DFT results

Calculations on BaCu2V2O8 (P-1) with hybrid DFT (HSE06) yield a calculated band gap of 3.64 eV. Calculations on ordered Sn0.25Ge0.75S (Pm) with r2SCAN+rVV10 and r2SCAN (remark: signs depend on the cell's orientation) yield a piezoelectric stress coefficient (e31) of 0.17 C/m², a piezoelectric stress coefficient (e32) of 0.20 C/m², a piezoelectric stress coefficient (e33) of 0.46 C/m² and a piezoelectric stress coefficient (e35) of -0.02 C/m². Calculations on Na2GeOSe2 (Cmc2_1) with DFT (r2SCAN) yield an electron density of states mass of 0.36 m_e, an effective density of conduction states at 300 K of 5.5e+18 per cm³, a distance to the next conduction band of 1.71 eV, a hole mass of 1.5 m_e, a hole density of states mass of 1.4 m_e and an effective density of valence states at 300 K of 4.3e+19 per cm³. With HSE06 with r2SCAN's spin-orbit shift, we obtain for a MgAl2Se4/GaSe van der Waals heterostructure a calculated lower sheet's gap of 2.98 eV and a calculated upper sheet's gap of 2.10 eV. With r2SCAN+U+rVV10, we obtain for VKCs2Br6 (Fm-3m) a net moment of 0.20 μB per atom. As measured, La2O2S (P-3m1) has an electronic permittivity of 4.67 and a refractive index of 2.2 (hexagonal, single crystal). With DFT (r2SCAN), we obtain for hexagonal La2O2S (P-3m1) an electronic permittivity of 4.87, an ionic permittivity of 11.2, a refractive index of 2.21, a birefringence of 0.016, a reflectance below the gap of 0.141 and an electronic polarisability of 13.4 Å³ per formula unit. Calculations on Al15Mg2Ca2 (R-3m) with DFT (r2SCAN) yield an interband ε2 (0.5 eV) of 191, an interband ε2 (0.75 eV) of 96, an interband ε2 (1 eV) of 65, an interband ε2 (1.25 eV) of 51, an interband ε2 (1.5 eV) of 44 and an interband ε2 (2 eV) of 30. With DFT (r2SCAN), we obtain for Zn8NbZr2Sc (R3m) an electrons per atom (filled shells, Sc 3d) of 2.2, a band centre from the Fermi level (filled shells, Sc 3d) of -1.26 eV, an electrons per atom (filled shells, Zr 4d) of 3.6, a band centre from the Fermi level (filled shells, Zr 4d) of -1.58 eV, an electrons per atom (filled shells, Nb 4d) of 4.8 and a band centre from the Fermi level (filled shells, Nb 4d) of -1.45 eV. Calculations on GaNb4GeC2 (P-6m2) with DFT (r2SCAN) yield a shear modulus of 99 GPa and a Young's modulus of 255 GPa. Calculations on SnTe5 (P2/m) with r2SCAN+rVV10 yield an absorption of a small sphere in water (400 to 700 nm) of 11 μm²/μm³ and an absorption of a small sphere in water (700 to 1350 nm) of 3.5 μm²/μm³. Calculations on Pnma CaZrO3(001) covered by Im-3m Nb(110) with r2SCAN+rVV10 (remark: this method failed a lab check: work of separation) yield a work of separation of 2.02 J/m². Calculations on AgHf2C (Cmcm) with DFT (r2SCAN) yield a field gradient Vzz (Ag) of 8.37 ×10²¹ V/m², a field gradient's asymmetry (Ag) of 0.23, a field gradient Vzz (C) of 0.58 ×10²¹ V/m² and a field gradient's asymmetry (C) of 0.33. With r2SCAN+SOC, we obtain for holes in Sb2S3 (P2_1/c) a Seebeck coefficient at 300 K (doping 1e+18 per cm³) of 592 μV/K, a Seebeck coefficient at 300 K (doping 1e+19 per cm³) of 395 μV/K, a Seebeck coefficient at 300 K (doping 1e+20 per cm³) of 208 μV/K and a Seebeck coefficient at 300 K (doping 1e+21 per cm³) of 65 μV/K. With r2SCAN+SOC, we obtain for electrons in InBi3S6 (Cmc2_1) (remark: The undoped crystal's own electrons and holes change the coefficient by 10 μV/K or more up to 10¹⁸ per cm³ at 900 K, and the second set's often at heavier doping and lower temperature too. Those values hang on the gap, and on giving electrons and holes the same relaxation time. r2SCAN usually makes a gap too narrow. HSE06 gives these bands a gap of 1.46 eV) a Seebeck coefficient at 900 K (doping 1e+18 per cm³) of -551 μV/K, a Seebeck coefficient at 900 K (doping 1e+19 per cm³) of -499 μV/K, a Seebeck coefficient at 900 K (doping 1e+20 per cm³) of -304 μV/K and a Seebeck coefficient at 900 K (doping 1e+21 per cm³) of -115 μV/K. With r2SCAN+rVV10, we obtain for a (111)-oriented In4Pd surface (P4/nbm) a work function of 4.04 eV. Calculations on Au6Cu5Ti (Immm) with DFT (r2SCAN) yield an energy of formation of -0.12 eV per atom. With hybrid DFT (HSE06), we obtain for Gd6IrCl10 (P-1) a calculated least direct gap of 0.68 eV and a calculated band gap with spin-orbit coupling of 0.54 eV. With DFT (r2SCAN), we obtain for a (101)-oriented Al8Fe4Nd surface (I4/mmm) (terminated by Al over Al and Fe2Al2 and, on the other side, terminated by NdFe2Al2 over Al) a mean surface energy of 1.75 J/m² and a mean tensile surface stress averaged over directions of 0.9 N/m. With r2SCAN+rVV10 shifted to the HSE06 gap, we obtain for AgLiCsCl3 (Cmcm) a refractive index at 589 nm (along a) of 1.78, a refractive index at 589 nm (along b) of 1.75 and a refractive index at 589 nm (along c) of 1.77. Calculations on BaNi2Si2 (I4/mmm) with DFT (r2SCAN) yield an energy of formation of -0.52 eV per atom. With hybrid DFT (HSE06), we obtain for Cu2SnTeS2 (Cmc21) a calculated least direct gap of 0.73 eV. With r2SCAN+rVV10, we obtain for KMgPO4·6H2O (P2_1) a net moment of 0.00 μB per atom. With r2SCAN+rVV10, we obtain for RuMgCl6 (P-31m) an electron mass (in the ab plane) of 3.4 m_e. Calculations on NiCuAg2F6 (P2_1/c) with hybrid DFT (HSE06) yield a calculated band gap of 3.75 eV. With r2SCAN shifted to the HSE06 gap+SOC, we obtain for CdBiKCl6 (P-31c) an onset of direct absorption at 1 per μm of 3.98 eV, a calculated onset above band gap of 0.03 eV, an onset of direct absorption at 10 per μm of 3.98 eV, a direct absorption at 589 nm of 0.00 per μm and an efficiency of an ideal solar cell 0.5 μm thick by direct absorption of 0.0 %. With DFT (r2SCAN), we obtain for La2Ir5Ge3 (Ibam) a colour CIELAB (L*) of 76, a colour CIELAB (a*) of 2, a colour CIELAB (b*) of 5 and a colour CIELAB (C*) of 5. With r2SCAN+U and HSE06, we obtain for BiNi2BP2O10 (P21/m) an electronic permittivity of 3.45, an ionic permittivity of 8.23, a refractive index of 1.86, a birefringence of 0.053, a reflectance below the gap of 0.090 and an electronic polarisability of 18.5 Å³ per formula unit. Calculations on the a-Ti0.6Ga0.4O1.8/GaN insulator-semiconductor interface with r2SCAN with hybrid band edges (remark: a learned potential made the glass) yield a hole barrier of 0.965 eV. Calculations on FeF3 (P6/mmm) with DFT (r2SCAN) yield a magnetisation with spins free to turn of 0.00 T and a lead of the lowest order, collinear or not, over parallel spins of 179 meV per magnetic atom. Experimentally, Bi2O5Se (Aem2) has a formation enthalpy of -959.49 kJ/mol (298.15 K, solution reaction calorimetry). Calculations on alpha-Bi2O5Se with revPBE+D3 yield an energy of formation of -1.11 eV per atom. With r2SCAN+rVV10, we obtain for PtN2Se2 (C2/m) a volume of 22.0 Å³ per atom. With hybrid DFT (HSE06), we obtain for Ba2AgNi3F12 (C2/m) a sizes of the largest moments within atomic spheres (Ni) of 1.75 μB and a sizes of the largest moments within atomic spheres (Ag) of 0.61 μB.